formula & space group & system & theory & remark & result & experiment \\
\hline
Rh$_3$V & Pm$\bar{3}$m, no. 221 & W-for-vanadium substitution, site fraction 1/8 & r2SCAN & - & electronic density of states near the Fermi level (within about 0.4 eV) 0.667 states/eV per atom & - \\
Nb2WSi6 & C222 & Al substituting for Si (next to 2 Nb, 9 Si and 3 W), 4.17% Al & HSE12s & - & electronic density of states near the Fermi level (within about 0.4 eV) 0.242 states/eV per atom & - \\
MgNi3Sc4 & Im-3m & - & PBEsol & - & electronic density of states near the Fermi level (within about 0.4 eV) 0.704 states/eV per atom; polycrystalline shear modulus in the Voigt-Reuss-Hill approximation 49.99 GPa; VRH-averaged elastic modulus E 127.7 GPa; highest phonon frequency at q = 0 for the cell used in the calculation 387.4 cm⁻¹; excess enthalpy over a mechanical mixture of Pm$\bar{3}$m MgSc and Pm$\bar{3}$m NiSc 100.2 meV per atom; Hill-averaged Poisson ratio 0.277 & - \\
L12 Pt$_3$Cr & - & - & EV93 & - & electronic density of states near the Fermi level (within about 0.4 eV) 1.131 states/eV per atom; spin polarisation of the electronic states near the Fermi level 56.61 %; highest spin magnetic moment among all atomic sites 2.834 μB & ordered moment = 2.22 μB (for Cr, 300 K, ordered alloy) \\
L10 IrMn & P4/mmm & +5.4% shear strain between [110] and [001] & HSE06 & - & electronic density of states near the Fermi level (within about 0.4 eV) 0.775 states/eV per atom; highest spin magnetic moment among all atomic sites 4.173 μB; E$_{strain}$ 15.14 meV per atom; shear stress 6.205 GPa & - \\
Pb$_3$Si$_2$Ge & Cm, no. 8 & - & PBEsol & - & electronic density of states near the Fermi level (within about 0.4 eV) 0.138 states/eV per atom; highest phonon frequency at q = 0 for the cell used in the calculation 354.4 cm⁻¹ & - \\
AuCuTi & P6/mmm, no. 191 & superlattice period 1 + 1 & PBEsol+SOC & - & electronic density of states near the Fermi level (within about 0.4 eV) 0.734 states/eV per atom & - \\
infinite-layer CuSrO$_2$ & P4/mmm, no. 123 & In-for-Cu substitution, site fraction 1/8 & r2SCAN+rVV10 & doubtful: the cells may be in different spin or electronic states, so their differences needn't come from the stated change & electronic density of states near the Fermi level (within about 0.4 eV) 0.155 states/eV per atom & - \\
LaBa$_3$O$_4$ & P$\bar{1}$, no. 2 & - & PBEsol & - & electronic density of states near the Fermi level (within about 0.4 eV) 0.231 states/eV per atom & - \\
InNiRhZr & F$\bar{4}$3m, no. 216 & - & vdW-DF3-opt2 & - & electronic density of states near the Fermi level (within about 0.4 eV) 0.792 states/eV per atom & - \\
Au$_6$PdHf & C2/m, no. 12 & C2/m atomic arrangement with 50% mixed pairs & MS1 & - & electronic density of states near the Fermi level (within about 0.4 eV) 0.420 states/eV per atom & - \\
Al$_2$Ir$_3$Mn & P4/mmm, no. 123 & Sn-for-Al substitution, site fraction 1/8 & r2SCAN & - & electronic density of states near the Fermi level (within about 0.4 eV) 0.262 states/eV per atom; total magnetization of the cell 0.045 μB; highest spin magnetic moment among all atomic sites 4.034 μB & - \\
η-manganese(II) nitride & I4/mmm, no. 139 & - & HSE06 & - & electronic density of states near the Fermi level (within about 0.4 eV) 0.154 states/eV per atom; highest spin magnetic moment among all atomic sites 3.932 μB & ordered moment = 3.4 μB (for Mn, 11 K, neutron powder diffraction) \\
SnSc$_3$O & Pm$\bar{3}$m, no. 221 & - & rMS-RPBEl & - & electronic density of states near the Fermi level (within about 0.4 eV) 0.973 states/eV per atom & - \\
In$_2$SbN & P$\bar{4}$m2, no. 115 & - & HSE06 & - & electronic density of states near the Fermi level (within about 0.4 eV) 0.373 states/eV per atom & - \\
B2 RuV & Pm$\bar{3}$m, no. 221 & Pd-for-vanadium substitution, dopant: Pd, 6.25% & EV93 & - & electronic density of states near the Fermi level (within about 0.4 eV) 1.233 states/eV per atom & - \\
Pd$_7$Y & Fm$\bar{3}$m, no. 225 & Ca-for-Y substitution, site fraction 1/4 & r2SCAN & - & electronic density of states near the Fermi level (within about 0.4 eV) 1.052 states/eV per atom & - \\
Pt$_2$V$_2$S$_6$TeSe & Cm, no. 8 & - & rVV10 & - & electronic density of states near the Fermi level (within about 0.4 eV) 0.402 states/eV per atom; spin polarisation of the electronic states near the Fermi level 54.86 %; highest spin magnetic moment among all atomic sites 1.087 μB & - \\
Ba5Sr5Mg2 & C2/m & - & PBEsol & - & electronic density of states near the Fermi level (within about 0.4 eV) 1.409 states/eV per atom & - \\
Al$_2$Cu$_2$NiRhHf$_2$ & P$\bar{4}$m2, no. 115 & neutral antisite Hf on the Rh sublattice, cell size N$_{atoms}$ = 32 & PBEsol & - & electronic density of states near the Fermi level (within about 0.4 eV) 0.576 states/eV per atom & - \\
Ca2Mg6Y & P6/mmm & neutral Mg vacancy, 27-atom cell & rVV10 & - & electronic density of states near the Fermi level (within about 0.4 eV) 0.873 states/eV per atom & - \\
WMgSe$_4$ & P2/c, no. 13 & - & MN15-L & - & electronic density of states near the Fermi level (within about 0.4 eV) 0.208 states/eV per atom & - \\
nickel gallium sulfide & C2/m, no. 12 & -4.5% biaxial strain parallel to (001) & GAM & - & electronic density of states near the Fermi level (within about 0.4 eV) 0.252 states/eV per atom; highest spin magnetic moment among all atomic sites 1.040 μB & - \\
ordered Sn$_{0.5}$Ge$_{0.5}$ & R$\bar{3}$m, no. 166 & Al-for-Sn substitution (next to 4 Ge), site fraction 1/16 & PBEsol & - & electronic density of states near the Fermi level (within about 0.4 eV) 0.129 states/eV per atom & - \\